Compound & Symmetry & System & measured & Functional & Remark & Result \\
\hline
Pt₂TiIn & Pmmn, no. 59 & - & - & DFT (r2SCAN) & - & L* 75; CIE a* 2; yellowness (b*) 0.00; C* 2 \\
PdB & Cmcm, no. 63 & - & - & DFT (PBEsol) & without LO-TO splitting & top zone-centre optical mode 803 cm-1 \\
Na₂CaMn₃Si₆O₁₈ & P1, no. 1 & - & - & PBEsol+DMFT at 600 K & - & relative DMFT spectral weight of the magnetic ions at the poorer gap edge (taken as 0 for no gap or a gap set by a wide band) 51 % \\
Rb₂NbOF₅ & I4mm, no. 107 & - & - & DFT (r2SCAN) & - & Nb–O nearest-neighbor distance 1.76 Å; Nb–F nearest-neighbor distance 1.95 Å; Rb–F nearest-neighbor distance 3.01 Å \\
SnPtS₄ & Imma, no. 74 & - & - & DFT (LDA) & - & electron effective mass m* 0.40 mₑ \\
Tl2SeCl6 & Fm-3m & - & - & DFT (r2SCAN) & - & r2SCAN-calculated gap in the absence of spin-orbit effects 2.49 eV \\
Ag₂Au & I4/mmm, no. 139 & +1% biaxial strain in the (001) plane & - & hybrid DFT (HSE06) & - & wavenumber of the lowest-lying optical phonon at the Brillouin zone centre (negative if imaginary) 77.52 cm-1 \\
PmYbS₃ & Cmcm, no. 63 & - & - & DFT (r2SCAN) & - & Yb–S nearest-neighbor distance 2.62 Å; Pm–S nearest-neighbor distance 2.78 Å \\
orthorhombic Sm₂TiO₅ & - & - & - & DFT (r2SCAN) & - & modulus of elasticity in shear 65.3 GPa; Young's modulus 170 GPa; transverse contraction ratio 0.30; theoretical density 6.25 g/cm^3; bulk modulus of elasticity 141 GPa; universal anisotropy 0.23 \\
MnPd₇Te₂ & I4/mmm, no. 139 & - & - & DFT (r2SCAN) & - & elastic stiffness constant C11 153 GPa; elastic stiffness constant C12 116 GPa; elastic stiffness constant C13 119 GPa; elastic stiffness constant C33 169 GPa; elastic stiffness constant C44 56.4 GPa; elastic stiffness constant C66 47.0 GPa \\
Ru & - & - & volume 13.57 Å³/atom (diffraction) & EAM (force field) & - & mean atomic volume 13.6 Å³ per atom \\
LaCo₁₂B₆ & R-3m, no. 166 & - & - & DFT (r2SCAN) & - & bare plasma frequency ωpl 2.67 eV; RMS Fermi velocity 2.24 ×10⁵ m/s; resistivity–mean free path product (ρλ) 18.2 ×10⁻¹⁶ Ω m²; ωp,min 2.38 eV; Drude plasma energy (maximum over directions) 2.81 eV; ρλ product along the best axis 17.9 ×10⁻¹⁶ Ω m² \\
NbMn₄Mo₅ & P4/mmm, no. 123 & - & - & DFT (r2SCAN) & doubtful & density of states N(E) averaged over approximately EF ± 0.2 eV 0.962 states/eV per atom; spin polarisation in the vicinity of the Fermi level 38.78 %; Hill-averaged shear modulus GH 52.00 GPa; VRH-averaged elastic modulus E 140.2 GPa; stiffness matrix element C11 231.0 GPa; stiffness matrix element C12 132.5 GPa \\
AgZn₂AlO₄ & I-42m, no. 121 & temperature: 300 & - & hybrid DFT (HSE06) & - & phonon thermal conductivity along c at 300 K from Boltzmann transport calculations with the HSE06 hybrid functional 5.13 W m⁻¹ K⁻¹ \\
hexagonal BN & - & at 4 GPa & BN (hexagonal, P63/mmc) at ambient pressure: band gap 6.4 eV (approximate) & r2SCAN+rVV10 & - & computed electronic band gap 4.67 eV \\
CrZrTaO₆ & P4₂nm, no. 102 & - & - & r2SCAN+U shifted to the HSE06 gap & - & direct absorption onset at α = 1 μm⁻¹ 4.44 eV; computed absorption onset relative to the band gap 0.40 eV; direct absorption onset at α = 10 μm⁻¹ 5.21 eV; absorption coefficient at 589 nm from direct transitions 0.00 per μm; theoretical maximum power conversion efficiency of a 0.5 μm thick solar cell from direct absorption 0.0 % \\
Sc₃Bi₂Te & Fddd, no. 70 & - & - & r2SCAN+rVV10 & - & Sc 3d PDOS per atom integrated over occupied states 1.8; normalized first moment of the occupied Sc 3d projected density of states about EF -2.67 eV; Bi 6s PDOS per atom integrated over occupied states 1.7; normalized first moment of the occupied Bi 6s projected density of states about EF -11.54 eV; Bi 6p PDOS per atom integrated over occupied states 4.0; normalized first moment of the occupied Bi 6p projected density of states about EF -2.99 eV \\
Na₂In₃Br₄Cl & C2/m, no. 12 & - & - & mBEEF & doubtful: it includes the strain energy of another functional's geometry & formation enthalpy -1.20 eV/atom \\
WSiGe & Amm2, no. 38 & - & - & LAK & doubtful: it includes the strain energy of another functional's geometry & ΔH_mix relative to WSi₂ (Cmcm) and WGe₂ (Cmcm) 33.12 meV/atom \\
Y₃O₃Te & R-3, no. 148 & - & - & DFT (r2SCAN) & - & Y 4d PDOS per atom integrated over occupied states 1.4; mean energy of the filled yttrium 4d states measured from the valence band edge -4.95 eV; O 2p PDOS per atom integrated over occupied states 4.9; mean energy of the filled oxygen 2p states measured from the valence band edge -5.61 eV; Te 5s PDOS per atom integrated over occupied states 1.6; mean energy of the filled tellurium 5s states measured from the valence band edge -12.12 eV \\
HfZr₂NbZn₈ & R3m, no. 160 & - & - & DFT (r2SCAN) & - & density of states at the Fermi energy 0.41 per eV per atom \\
Co₄Rh₅Pt & Amm2, no. 38 & - & - & r2SCAN+DMFT at 600 K with a fixed double counting & - & relative DMFT spectral weight of the magnetic ions at the poorer gap edge (taken as 0 for no gap or a gap set by a wide band) 0.00 % \\
K₂PuF₆ & Immm, no. 71 & - & - & DFT (r2SCAN) & - & Pu local moment 3.54 μB \\
NaBa2Cu3O6 & Fmmm & - & - & DFT (r2SCAN) & - & AFM–PM transition temperature TN 17 K; T_ord (mean field) 72 K; Curie–Weiss temperature 41 K; width of the magnon spectrum 66 meV; fastest spin-wave speed 3.5 km s⁻¹ \\